Crystal  Symmetry  Case  experiment  Functional  Result
ZrTaCoSi2  F222  -  -  PBEsol+DMFT  Sommerfeld constant 25.415 mJ/(mol K²)
Ti<sub>11</sub>Ni<sub>4</sub>  No. 136  -  -  r2SCAN  hull distance 5 meV/atom; cohesive energy E<sub>c</sub> 4.89 eV per atom; N(E<sub>F</sub>) 0.86 per eV per atom; bare electronic specific heat coefficient γ 30.6 mJ/(mol K²); theoretical density 5.69 g/cc
L21 YCu<sub>2</sub>In  -  -  -  r2SCAN  hull distance 42 meV/atom; cohesive energy E<sub>c</sub> 3.94 eV per atom; N(E<sub>F</sub>) 0.33 per eV per atom; bare electronic specific heat coefficient γ 3.12 mJ/(mol K²); theoretical density 7.66 g/cc
IrGa<sub>2</sub>  No. 63  -  -  r2SCAN  hull distance 0.0 meV/atom; cohesive energy E<sub>c</sub> 4.77 eV per atom; N(E<sub>F</sub>) 0.17 per eV per atom; bare electronic specific heat coefficient γ 1.20 mJ/(mol K²); theoretical density 12 g/cc; formation enthalpy with spin-orbit coupling -0.484 eV per atom
CaMg<sub>2</sub>S<sub>3</sub>  No. 164  -  -  r2SCAN  lattice vibrational entropy at 50 K 6.0 J/(mol K); lattice vibrational entropy at 100 K 36.6 J/(mol K); lattice vibrational entropy at 200 K 105.6 J/(mol K); lattice vibrational entropy at 298 K 157.2 J/(mol K); lattice vibrational entropy at 600 K 256.8 J/(mol K); lattice vibrational entropy at 1000 K 331.8 J/(mol K)
CaBi<sub>2</sub>F<sub>11</sub>  No. 72  -  -  r2SCAN  hull distance 60 meV/atom; cohesive energy E<sub>c</sub> 3.68 eV per atom; N(E<sub>F</sub>) 0.22 per eV per atom; bare electronic specific heat coefficient γ 7.1 mJ/(mol K²); theoretical density 5.01 g/cc; formation enthalpy with spin-orbit coupling -2.431 eV per atom
YMg<sub>2</sub>Bi<sub>2</sub>  No. 164  -  -  r²SCAN+rVV10  hull distance 99 meV/atom; cohesive energy E<sub>c</sub> 3.13 eV per atom; N(E<sub>F</sub>) 0.44 per eV per atom; bare electronic specific heat coefficient γ 5.15 mJ/(mol K²); theoretical density 6.45 g/cc; formation enthalpy with spin-orbit coupling -0.481 eV per atom
La<sub>4</sub>Y<sub>5</sub>  No. 139  -  -  r2SCAN  hull distance 36 meV/atom; cohesive energy E<sub>c</sub> 4.00 eV per atom; N(E<sub>F</sub>) 0.91 per eV per atom; bare electronic specific heat coefficient γ 19.35 mJ/(mol K²); theoretical density 5.14 g/cc
CaLa<sub>2</sub>Pd<sub>2</sub>  No. 127  -  -  r2SCAN  hull distance 12 meV/atom; cohesive energy E<sub>c</sub> 4.30 eV per atom; N(E<sub>F</sub>) 0.81 per eV per atom; bare electronic specific heat coefficient γ 9.60 mJ/(mol K²); theoretical density 6.50 g/cc
Na8SnSb4  Fd-3m  -  -  r²SCAN+rVV10  lattice vibrational entropy at 50 K 82 J/(mol K); lattice vibrational entropy at 100 K 221 J/(mol K); lattice vibrational entropy at 200 K 416 J/(mol K); lattice vibrational entropy at 298 K 540 J/(mol K); lattice vibrational entropy at 600 K 763 J/(mol K); lattice vibrational entropy at 1000 K 927 J/(mol K)
Y<sub>2</sub>Cu<sub>3</sub>Ga<sub>6</sub>  No. 189  -  -  r2SCAN  hull distance 57 meV/atom; cohesive energy E<sub>c</sub> 3.81 eV per atom; N(E<sub>F</sub>) 0.50 per eV per atom; bare electronic specific heat coefficient γ 13.1 mJ/(mol K²); theoretical density 6.77 g/cc
YSc<sub>2</sub>In  No. 119  -  -  r2SCAN  hull distance 79 meV/atom; cohesive energy E<sub>c</sub> 3.94 eV per atom; N(E<sub>F</sub>) 0.47 per eV per atom; bare electronic specific heat coefficient γ 4.48 mJ/(mol K²); theoretical density 4.84 g/cc
CuNi<sub>3</sub>S<sub>8</sub>  No. 148  -  -  r2SCAN  hull distance 5 meV/atom; cohesive energy E<sub>c</sub> 3.82 eV per atom; N(E<sub>F</sub>) 0.18 per eV per atom; bare electronic specific heat coefficient γ 5.0 mJ/(mol K²); theoretical density 4.44 g/cc
SrCu<sub>2</sub>Sn<sub>2</sub>  No. 139  -  -  r2SCAN  hull distance 25 meV/atom; cohesive energy E<sub>c</sub> 3.57 eV per atom; N(E<sub>F</sub>) 0.31 per eV per atom; bare electronic specific heat coefficient γ 3.70 mJ/(mol K²); theoretical density 6.69 g/cc; formation enthalpy with spin-orbit coupling -0.349 eV per atom
MnHC<sub>2</sub>O<sub>3</sub>  No. 14  -  -  r2SCAN  lattice vibrational entropy at 50 K 8.4 J/(mol K); lattice vibrational entropy at 100 K 29.4 J/(mol K); lattice vibrational entropy at 200 K 72.1 J/(mol K); lattice vibrational entropy at 298 K 108.5 J/(mol K); lattice vibrational entropy at 600 K 193.2 J/(mol K); lattice vibrational entropy at 1000 K 267.4 J/(mol K)
SrZnAl  No. 64  -  -  r2SCAN  hull distance 46 meV/atom; cohesive energy E<sub>c</sub> 2.53 eV per atom; N(E<sub>F</sub>) 0.64 per eV per atom; bare electronic specific heat coefficient γ 4.53 mJ/(mol K²); theoretical density 3.82 g/cc
TiAuZnSn  No. 47  -  -  PBEsol+DMFT  Sommerfeld constant 5.080 mJ/(mol K²)
chalcopyrite LiInSe<sub>2</sub>  -  -  LiInSe2 (Pna21): standard entropy = 146.6 J/(mol K) (298.15 K, adiabatic calorimetry)  r²SCAN+rVV10  lattice vibrational entropy at 50 K 22.8 J/(mol K); lattice vibrational entropy at 100 K 54.8 J/(mol K); lattice vibrational entropy at 200 K 104.8 J/(mol K); lattice vibrational entropy at 298 K 140.4 J/(mol K); lattice vibrational entropy at 600 K 206.8 J/(mol K); lattice vibrational entropy at 1000 K 257.2 J/(mol K)
BaY<sub>2</sub>PdO<sub>5</sub>  No. 127  -  volume = 13.78 Å³/atom (diffraction)  r2SCAN  300 K volume 14.06 Å3/atom; theoretical density at a temperature of 300 K 6.58 g/cc; B<sub>static</sub> 146 GPa; bulk modulus at 0 K 142 GPa; bulk modulus at 300 K 139 GPa; constant-pressure heat capacity at 300 K 191.7 J/(mol K)
CaSc2O4  Pnma  -  -  a learned potential, harmonic, on a structure that the potential relaxed and DFT didn't  upper-to-lower edge frequency ratio of the lowest phonon band gap (machine-learning potential, 1 if no gap) 1; zero-point vibrational energy (ZPVE) from a machine-learning interatomic potential 67.4 meV/atom; vibrational contribution to the entropy at T = 298 K (ML potential) 116.2 J/(mol K)
Ca<sub>2</sub>LuNi<sub>7</sub>P<sub>3</sub>  No. 119  lattice parameters set to Ca<sub>2</sub>LuPt<sub>7</sub>P<sub>3</sub> values  -  PBEsol+DMFT  Sommerfeld constant 37.71 mJ/(mol K²)
Sb3Te  Pmm2  -  -  r²SCAN+rVV10  hull distance 86 meV/atom; cohesive energy E<sub>c</sub> 2.69 eV per atom; N(E<sub>F</sub>) 0.51 per eV per atom; bare electronic specific heat coefficient γ 4.84 mJ/(mol K²); theoretical density 6.74 g/cc; formation enthalpy with spin-orbit coupling 0.033 eV per atom
Sc<sub>2</sub>MgAu<sub>4</sub>Ga  No. 166  -  -  r2SCAN  hull distance 70 meV/atom; cohesive energy E<sub>c</sub> 4.00 eV per atom; N(E<sub>F</sub>) 0.40 per eV per atom; bare electronic specific heat coefficient γ 7.52 mJ/(mol K²); theoretical density 11.18 g/cc; formation enthalpy with spin-orbit coupling -0.730 eV per atom
CrRh3  Pm-3m  -  -  PBEsol+DMFT  Sommerfeld constant 30.316 mJ/(mol K²)
ZrW<sub>2</sub>CrMo<sub>2</sub>N<sub>6</sub>  No. 149  -  -  PBEsol+DMFT  Sommerfeld constant 18.29 mJ/(mol K²)
HfPtPd<sub>2</sub>  No. 123  -  -  r2SCAN  lowest Γ-point phonon frequency excluding acoustic modes (imaginary reported as negative) 103.0 cm⁻¹; orientation-averaged linear thermal expansion coefficient α<sub>L</sub>(300 K) 9.032 10⁻⁶/K; Grüneisen γ(300 K) 2.327; isobaric heat capacity C<sub>p</sub> at T = 300 K 98.36 J/(mol K); entropy at 298.15 K 149.32 J/(mol K)
Y<sub>4</sub>PdIn  No. 216  -  -  r2SCAN  hull distance 5 meV/atom; cohesive energy E<sub>c</sub> 4.40 eV per atom; N(E<sub>F</sub>) 0.94 per eV per atom; bare electronic specific heat coefficient γ 13.26 mJ/(mol K²); theoretical density 5.84 g/cc
VMo<sub>3</sub>  No. 225  -  -  r2SCAN  isochoric heat capacity C<sub>V</sub> at T = 50 K 12.4 J/(mol K); isochoric heat capacity C<sub>V</sub> at T = 100 K 48.8 J/(mol K); isochoric heat capacity C<sub>V</sub> at T = 200 K 81.6 J/(mol K); isochoric heat capacity C<sub>V</sub> at T = 298 K 91.2 J/(mol K); isochoric heat capacity C<sub>V</sub> at T = 600 K 97.6 J/(mol K); isochoric heat capacity C<sub>V</sub> at T = 1000 K 98.8 J/(mol K)
Ta2MnFe3  R-3m  -  -  r2SCAN  hull distance 18 meV/atom; cohesive energy E<sub>c</sub> 5.61 eV per atom; N(E<sub>F</sub>) 0.73 per eV per atom; bare electronic specific heat coefficient γ 10.38 mJ/(mol K²); theoretical density 12.04 g/cc; formation enthalpy with spin-orbit coupling -0.094 eV per atom
Ti2CoAl3  R-3m  -  -  PBEsol+DMFT  Sommerfeld constant 18.120 mJ/(mol K²)
Bi<sub>6</sub>TeO<sub>12</sub>  No. 148  -  -  r²SCAN+rVV10, harmonic  r2SCAN ratio of the top to the bottom of the first phonon gap (1 if gapless) 1.04; r2SCAN ZPE 51.5 meV/atom; vibrational contribution to the entropy at 298 K using the r²SCAN functional 505 J/(mol K)
LuMoO<sub>4</sub>  No. 15  -  -  r²SCAN+U  isochoric heat capacity C<sub>V</sub> at T = 50 K 17.4 J/(mol K); isochoric heat capacity C<sub>V</sub> at T = 100 K 48.0 J/(mol K); isochoric heat capacity C<sub>V</sub> at T = 200 K 90.6 J/(mol K); isochoric heat capacity C<sub>V</sub> at T = 298 K 113.4 J/(mol K); isochoric heat capacity C<sub>V</sub> at T = 600 K 138.0 J/(mol K); isochoric heat capacity C<sub>V</sub> at T = 1000 K 145.2 J/(mol K)